Calculated properties

According to r²SCAN, cubic Ti$_{5}$V$_{3}$Cr$_{16}$ (space group P$\bar{4}$3m) has a cell volume per atom of 12.8 Å³ per atom.

At the rVV10 level, monoclinic Sn$_{2}$S$_{3}$ (space group C2/m) (remark: doubtful: it relaxed to a cell whose proportions differ from the given one's by over 8%) shows a cell volume per atom of 24.0 Å³ per atom. In experiments on Sn2S3 (Pnma), the volume is 23.34 Å³/atom (diffraction).

According to r²SCAN, a random substitutional alloy of Gd$_{0.375}$Lu$_{0.625}$TaO$_{4}$ (space group P2/c) has a cell volume per atom of 12.2 Å³ per atom.

According to r²SCAN, tetragonal Ti$_{3}$GaN (space group P4/mbm) has a cell volume per atom of 13.7 Å³ per atom.

According to r²SCAN, orthorhombic La$_{5}$Ir$_{2}$In$_{2}$ (space group Cmce) has a cell volume per atom of 29.6 Å³ per atom.

At the optB88-vdW level, α-SnO (space group P4/nmm) (-2% uniaxial strain along [110]) shows a cell volume per atom of 19.0 Å³ per atom. When unstrained SnO (P4/nmm) is measured, the volume is 17.46 Å³/atom (diffraction).

According to GGA-PBEsol, orthorhombic Ga$_{3}$SeP$_{2}$ (space group Immm) has a cell volume per atom of 17.4 Å³ per atom.

At the r²SCAN level, rhombohedral Sr$_{2}$Zn$_{7}$ (space group R$\bar{3}$m) shows a cell volume per atom of 19.5 Å³ per atom.

According to r²SCAN, tetragonal SnHgZn$_{2}$S$_{4}$ (space group I$\bar{4}$2m) has a cell volume per atom of 24.1 Å³ per atom.

According to r²SCAN+U, KWF6 (space group Immm) has a cell volume per atom of 23.4 Å³ per atom.

At the GGA-PBEsol level, monoclinic FePtNi$_{4}$ (space group P2/m) shows a cell volume per atom of 11.4 Å³ per atom.

At the r²SCAN+rVV10 level, InGe2SbTe5 (space group P3m1) shows a cell volume per atom of 29.7 Å³ per atom.

At the PET-OMAD-S (machine-learned potential) level, vacancy-ordered double perovskite Cs$_{2}$TiCl$_{6}$ shows a cell volume per atom of 29.4 Å³ per atom. In the lab, Cs2TiCl6 (Fm-3m) shows a volume of 29.64 Å³/atom (diffraction).

According to HSE, cubic PtS$_{2}$ (space group Fd$\bar{3}$m) has a cell volume per atom of 20.7 Å³ per atom. As measured, PtS2 (P-3m1) has a volume of 18.26 Å³/atom (diffraction).

At the r²SCAN+rVV10 level, monoclinic FeC$_{6}$N$_{6}$H$_{4}$ (space group P2$_{1}$/c) shows a cell volume per atom of 13.0 Å³ per atom. In experiments on FeC6N6H4 (P21/c), the volume is 13.69 Å³/atom (diffraction).

According to r²SCAN, orthorhombic NiRuSi (space group Pnma) has a cell volume per atom of 11.9 Å³ per atom.

According to r²SCAN, rock salt LuSe (space group Fm$\bar{3}$m) has a cell volume per atom of 22.0 Å³ per atom. Experiment gives it a volume of 21.67 Å³/atom (diffraction).

At the r²SCAN level, La2Pd2AsPO2 (space group P4mm) shows a cell volume per atom of 18.3 Å³ per atom.

At the GGA-PBEsol level, LaCoAs (space group I41md) shows a cell volume per atom of 19.6 Å³ per atom.

According to HSE06+D3, thiourea (CH$_{4}$N$_{2}$S) phase VI (space group Pnma) (under 6 GPa pressure) has a cell volume per atom of 8.4 Å³ per atom.

According to r²SCAN, trigonal TbHoO$_{2}$(CN$_{2}$) (space group P3m1) has a cell volume per atom of 13.9 Å³ per atom.

According to r²SCAN, cubic RbCdF3 (space group Pm-3m) has a cell volume per atom of 17.2 Å³ per atom.

At the MACE-MPA-0 (machine-learned potential) level, rhombohedral Pb$_{7}$Se$_{3}$Te$_{4}$ (space group R$\bar{3}$m) (ordering with R$\bar{3}$m symmetry, 14% of pairs unlike) shows a cell volume per atom of 33.1 Å³ per atom.

At the HSE level, tetragonal ordered PbS$_{0.5}$Se$_{0.5}$ (space group I4$_{1}$/amd) (under 2 GPa pressure) shows a cell volume per atom of 27.0 Å³ per atom.